Calculated properties

compound	space group	system	experimental value	functional	remark	result
Li3AsF6	C2/m	-	-	r2SCAN+rVV10, harmonic	-	ratio of the lowest phonon gap's upper edge to its lower (1 if there is no gap) by r2SCAN 1; zero-point energy by r2SCAN 58.1 meV per atom; vibrational entropy at 298 K by r2SCAN 226 J/(mol K)
Lu2HgS4	P-1, no. 2	-	-	r2SCAN+rVV10, harmonic	-	ratio of the lowest phonon gap's upper edge to its lower (1 if there is no gap) by r2SCAN 1.18; zero-point energy by r2SCAN 33.5 meV per atom; vibrational entropy at 298 K by r2SCAN 248.5 J/(mol K)
K2Na2BaSb2	R-3m	element: Ba	-	r2SCAN+rVV10, harmonic	-	ratio of the lowest phonon gap's upper edge to its lower (1 if there is no gap) by r2SCAN 1.3; zero-point energy by r2SCAN 18.9 meV per atom; vibrational entropy at 298 K by r2SCAN 323.4 J/(mol K); mean frequency of Ba's vibrations by r2SCAN 65 cm⁻¹; mean force constant of Ba by r2SCAN 44 N/m; root-mean-square displacement of Ba along one axis at 0 K by r2SCAN 0.0507 Å
Li3AlF6	C2, no. 5	-	Li3AlF6 (Pna21): standard entropy 44.9 cal/(mol K) (298 K)	r2SCAN, harmonic	-	ratio of the lowest phonon gap's upper edge to its lower (1 if there is no gap) by r2SCAN 1; zero-point energy by r2SCAN 64.7 meV per atom; vibrational entropy at 298 K by r2SCAN 185 J/(mol K)
AlN	Fm-3m	-	AlN (P63mc): heat capacity 30.2 J/(mol K) (300 K, tabulated as constant-volume specific heat)	r2SCAN, harmonic	-	ratio of the lowest phonon gap's upper edge to its lower (1 if there is no gap) by r2SCAN 1; top of the phonon spectrum by r2SCAN 905 cm⁻¹; lowest optical phonon at Γ (negative if imaginary) by r2SCAN 466 cm⁻¹; harmonic heat capacity at 298 K by r2SCAN 31.4 J/(mol K)
Li2Hf3O7	P63, no. 173	-	-	r2SCAN, harmonic	-	ratio of the lowest phonon gap's upper edge to its lower (1 if there is no gap) by r2SCAN 1.07; zero-point energy by r2SCAN 69.1 meV per atom; vibrational entropy at 298 K by r2SCAN 217 J/(mol K)
Zn(OH)2	P21, no. 4	-	Zn(OH)2 (β): standard entropy 81.2 J/(mol K) (298 K)	r2SCAN+rVV10, harmonic	-	ratio of the lowest phonon gap's upper edge to its lower (1 if there is no gap) by r2SCAN 1.39; zero-point energy by r2SCAN 162.2 meV per atom; vibrational entropy at 298 K by r2SCAN 73.5 J/(mol K)
SrCaPd2H4	P4/mmm	-	-	r2SCAN, harmonic	-	ratio of the lowest phonon gap's upper edge to its lower (1 if there is no gap) by r2SCAN 2.11; zero-point energy by r2SCAN 86.5 meV per atom; vibrational entropy at 298 K by r2SCAN 173.6 J/(mol K); harmonic heat capacity at 298 K by r2SCAN 130.4 J/(mol K)
KBH4	F-43m, no. 216	-	standard entropy 106.6 J/(mol K) (cubic, 298 K)	r2SCAN, harmonic	-	ratio of the lowest phonon gap's upper edge to its lower (1 if there is no gap) by r2SCAN 1.44; zero-point energy by r2SCAN 177.8 meV per atom; vibrational entropy at 298 K by r2SCAN 95.4 J/(mol K)
ordered Rb0.5K0.5IO3	R3, no. 146	-	-	r2SCAN+rVV10, harmonic	-	ratio of the lowest phonon gap's upper edge to its lower (1 if there is no gap) by r2SCAN 1.61; zero-point energy by r2SCAN 53.6 meV per atom; vibrational entropy at 298 K by r2SCAN 149.5 J/(mol K)
NaSnP	R3m, no. 160	-	-	r2SCAN+rVV10, harmonic	-	ratio of the lowest phonon gap's upper edge to its lower (1 if there is no gap) by r2SCAN 1.38; zero-point energy by r2SCAN 30.3 meV per atom; vibrational entropy at 298 K by r2SCAN 109.2 J/(mol K); harmonic heat capacity at 298 K by r2SCAN 70.2 J/(mol K)
Pa3Co3Sb4	I-43d	element: Sb	-	r2SCAN, harmonic	-	ratio of the lowest phonon gap's upper edge to its lower (1 if there is no gap) by r2SCAN 1.11; zero-point energy by r2SCAN 26.1 meV per atom; vibrational entropy at 298 K by r2SCAN 372 J/(mol K); mean frequency of Sb's vibrations by r2SCAN 147 cm⁻¹; mean force constant of Sb by r2SCAN 168 N/m; root-mean-square displacement of Sb along one axis at 0 K by r2SCAN 0.033 Å
TaNbSn	Cmcm, no. 63	element: Sn	-	r2SCAN, harmonic	-	ratio of the lowest phonon gap's upper edge to its lower (1 if there is no gap) by r2SCAN 1; zero-point energy by r2SCAN 28.1 meV per atom; vibrational entropy at 298 K by r2SCAN 104.4 J/(mol K); mean frequency of Sn's vibrations by r2SCAN 146 cm⁻¹; mean force constant of Sn by r2SCAN 161 N/m; root-mean-square displacement of Sn along one axis at 0 K by r2SCAN 0.0331 Å
rock-salt ThS	-	-	standard entropy 69.8 J/(mol K) (298.15 K), heat capacity 47.72 J/(mol K) (298.15 K, adiabatic calorimetry)	r2SCAN, harmonic	-	ratio of the lowest phonon gap's upper edge to its lower (1 if there is no gap) by r2SCAN 2.68; zero-point energy by r2SCAN 34.2 meV per atom; vibrational entropy at 298 K by r2SCAN 68.6 J/(mol K); harmonic heat capacity at 298 K by r2SCAN 46.0 J/(mol K)
AcPd3	Pm-3m, no. 221	-	-	r2SCAN, harmonic	-	ratio of the lowest phonon gap's upper edge to its lower (1 if there is no gap) by r2SCAN 1; zero-point energy by r2SCAN 17.8 meV per atom; vibrational entropy at 298 K by r2SCAN 182.8 J/(mol K)
Cu2CdGeO4	C222, no. 21	element: Cu	-	r2SCAN, harmonic	relaxed again to a b axis 10% shorter than its try's	ratio of the lowest phonon gap's upper edge to its lower (1 if there is no gap) by r2SCAN 1.37; zero-point energy by r2SCAN 60.2 meV per atom; vibrational entropy at 298 K by r2SCAN 214.4 J/(mol K); mean frequency of Cu's vibrations by r2SCAN 161 cm⁻¹; mean force constant of Cu by r2SCAN 176 N/m
Cs3Ir2Br9	P63/mmc	element: Cs	-	r2SCAN, harmonic	-	ratio of the lowest phonon gap's upper edge to its lower (1 if there is no gap) by r2SCAN 1.07; zero-point energy by r2SCAN 19.6 meV per atom; vibrational entropy at 298 K by r2SCAN 665 J/(mol K); mean frequency of Cs's vibrations by r2SCAN 49 cm⁻¹; mean force constant of Cs by r2SCAN 20 N/m
L12 HfAl3	-	-	-	r2SCAN, harmonic	-	ratio of the lowest phonon gap's upper edge to its lower (1 if there is no gap) by r2SCAN 1.18; zero-point energy by r2SCAN 42.4 meV per atom; vibrational entropy at 298 K by r2SCAN 104.4 J/(mol K)
BaPtBi	P-6m2, no. 187	-	-	r2SCAN+rVV10, harmonic	-	ratio of the lowest phonon gap's upper edge to its lower (1 if there is no gap) by r2SCAN 1.16; zero-point energy by r2SCAN 14.6 meV per atom; vibrational entropy at 298 K by r2SCAN 157.5 J/(mol K)
Ba2TiO4	C2/m, no. 12	-	Ba2TiO4 (monoclinic, P21/c): standard entropy 196.6 J/(mol K) (298 K)	r2SCAN, harmonic	-	ratio of the lowest phonon gap's upper edge to its lower (1 if there is no gap) by r2SCAN 1.04; zero-point energy by r2SCAN 53.9 meV per atom; vibrational entropy at 298 K by r2SCAN 189.0 J/(mol K)
NaTm2AgTe4	C2/m, no. 12	element: Ag	-	r2SCAN, harmonic	-	ratio of the lowest phonon gap's upper edge to its lower (1 if there is no gap) by r2SCAN 1; zero-point energy by r2SCAN 17.0 meV per atom; vibrational entropy at 298 K by r2SCAN 396.0 J/(mol K); mean frequency of Ag's vibrations by r2SCAN 30 cm⁻¹; mean force constant of Ag by r2SCAN 8 N/m
Ta3AsTe3	P63/m, no. 176	element: Te	-	r2SCAN, harmonic	-	ratio of the lowest phonon gap's upper edge to its lower (1 if there is no gap) by r2SCAN 1.06; zero-point energy by r2SCAN 26.0 meV per atom; vibrational entropy at 298 K by r2SCAN 262.5 J/(mol K); mean frequency of Te's vibrations by r2SCAN 133 cm⁻¹; mean force constant of Te by r2SCAN 148 N/m; root-mean-square displacement of Te along one axis at 0 K by r2SCAN 0.0342 Å
Ti2SnB	R-3m, no. 166	-	-	r2SCAN, harmonic	-	ratio of the lowest phonon gap's upper edge to its lower (1 if there is no gap) by r2SCAN 1.48; zero-point energy by r2SCAN 56.9 meV per atom; vibrational entropy at 298 K by r2SCAN 94.4 J/(mol K)
Rh2Be	I4/mmm, no. 139	-	-	r2SCAN, harmonic	-	ratio of the lowest phonon gap's upper edge to its lower (1 if there is no gap) by r2SCAN 1.76; zero-point energy by r2SCAN 46.7 meV per atom; vibrational entropy at 298 K by r2SCAN 78.0 J/(mol K)
CoNiBe3	I4mm, no. 107	element: Ni	-	r2SCAN, harmonic	-	ratio of the lowest phonon gap's upper edge to its lower (1 if there is no gap) by r2SCAN 1.31; zero-point energy by r2SCAN 72.8 meV per atom; vibrational entropy at 298 K by r2SCAN 78.0 J/(mol K); mean frequency of Ni's vibrations by r2SCAN 220 cm⁻¹; mean force constant of Ni by r2SCAN 187 N/m; root-mean-square displacement of Ni along one axis at 0 K by r2SCAN 0.038 Å
CsBaI3	P4/nmm, no. 129	-	-	r2SCAN+rVV10, harmonic	-	ratio of the lowest phonon gap's upper edge to its lower (1 if there is no gap) by r2SCAN 1; zero-point energy by r2SCAN 11.6 meV per atom; vibrational entropy at 298 K by r2SCAN 282.5 J/(mol K); harmonic heat capacity at 298 K by r2SCAN 123.5 J/(mol K)
Fr2PdBr4	I4/mmm	-	-	r2SCAN+rVV10, harmonic	-	ratio of the lowest phonon gap's upper edge to its lower (1 if there is no gap) by r2SCAN 1.45; zero-point energy by r2SCAN 17.1 meV per atom; vibrational entropy at 298 K by r2SCAN 362.6 J/(mol K)
Mg4P2Te	Fd-3m	-	-	r2SCAN, harmonic	-	ratio of the lowest phonon gap's upper edge to its lower (1 if there is no gap) by r2SCAN 1.06; zero-point energy by r2SCAN 40.5 meV per atom; vibrational entropy at 298 K by r2SCAN 198.8 J/(mol K)
Hf2TcIn	P4/mmm, no. 123	-	-	r2SCAN, harmonic	-	ratio of the lowest phonon gap's upper edge to its lower (1 if there is no gap) by r2SCAN 1; zero-point energy by r2SCAN 25.3 meV per atom; vibrational entropy at 298 K by r2SCAN 150.8 J/(mol K)
Tm(OH)3	P1	-	-	r2SCAN, harmonic	-	ratio of the lowest phonon gap's upper edge to its lower (1 if there is no gap) by r2SCAN 1.03; zero-point energy by r2SCAN 165.1 meV per atom; vibrational entropy at 298 K by r2SCAN 109.2 J/(mol K)
Cs2PoSeS	Imm2, no. 44	-	-	r2SCAN, harmonic	-	ratio of the lowest phonon gap's upper edge to its lower (1 if there is no gap) by r2SCAN 1.14; zero-point energy by r2SCAN 16.6 meV per atom; vibrational entropy at 298 K by r2SCAN 253.5 J/(mol K)
Cs3BaHTe2	I4mm, no. 107	element: Ba	-	r2SCAN, harmonic	-	ratio of the lowest phonon gap's upper edge to its lower (1 if there is no gap) by r2SCAN 5.42; zero-point energy by r2SCAN 28.3 meV per atom; vibrational entropy at 298 K by r2SCAN 358.4 J/(mol K); harmonic heat capacity at 298 K by r2SCAN 158.9 J/(mol K); mean frequency of Ba's vibrations by r2SCAN 52 cm⁻¹